Computed values

double perovskite calcium orthotellurate was studied in a hybrid's calculation of manganese's light (HSE06 ΔSCF on r²SCAN+U's structure, scaled to measurement), where its energy of Mn²⁺'s emission equals 2.201 eV.
Within a hybrid's calculation of manganese's light (HSE06 ΔSCF on r²SCAN+U's structure, scaled to measurement), lizardite (Mg3Si2O5(OH)4) (P31m) is found to have an energy of Mn²⁺'s emission of 1.52 eV.
Within a hybrid's calculation of manganese's light (HSE06 ΔSCF on r²SCAN+U's structure, scaled to measurement), tetragonal ordered Mg0.5Hg0.25Zn0.25S (I-42m) is found to have an energy of Mn²⁺'s emission of 2.14 eV.